According to PET-MAD-S 1.6 (machine-learned potential), Zn2CdMg4STe6 (Cm) has a bulk modulus of 40 GPa.
At the DFT-r2SCAN level, KN5 (Pnma) shows a bulk modulus of 18 GPa.
According to DFT-r2SCAN, 9R-BaRuO3 (R-3m) has a bulk modulus of 120 GPa.
According to DFT-r2SCAN, Sc6MnAs2 (P-62m) has a bulk modulus of 75 GPa.
At the DFT-r2SCAN level, ZnRu2O6 (P321) shows a bulk modulus of 226 GPa.
According to SevenNet-l3i5 (machine-learned potential), KAgCl3 (C2/c) (remark: doubtful: it relaxed to a cell whose proportions differ from the given one's by over 8%) has a bulk modulus of 9 GPa.
According to r²SCAN+rVV10, C9H17NO4 (P21) has a bulk modulus of 14 GPa.
According to DFT-r2SCAN, SnGe2O6 (P4_2/mnm) has a bulk modulus of 234 GPa.
At the BEEF-vdW level, Nb4AlC3 MAX phase shows a bulk modulus of 215 GPa.
According to DFT-r2SCAN, Ni3Ge2 (Pnma) has a bulk modulus of 173 GPa.
According to DFT-r2SCAN, Mg3InSn2 (Cmmm) has a bulk modulus of 50 GPa.
At the DFT-PBEsol level, Co2CuSi2 (P4/mbm) shows a bulk modulus of 217 GPa.
At the DFT-r2SCAN level, TaV2Fe3 (P4/mmm) shows a bulk modulus of 139 GPa.
According to DFT-r2SCAN, beta-WP2 has a bulk modulus of 198 GPa. Experimentally, it has a bulk modulus of 234 GPa (equation-of-state fit to compression data).
At the DFT-r2SCAN level, InNbO4 (P2/c) shows a bulk modulus of 182 GPa. In experiments on it, the bulk modulus is 179 GPa (powder, synchrotron X-ray diffraction under pressure).
According to DFT (LDA), AgZn2GaS4 (I-42m) has a bulk modulus of 83 GPa.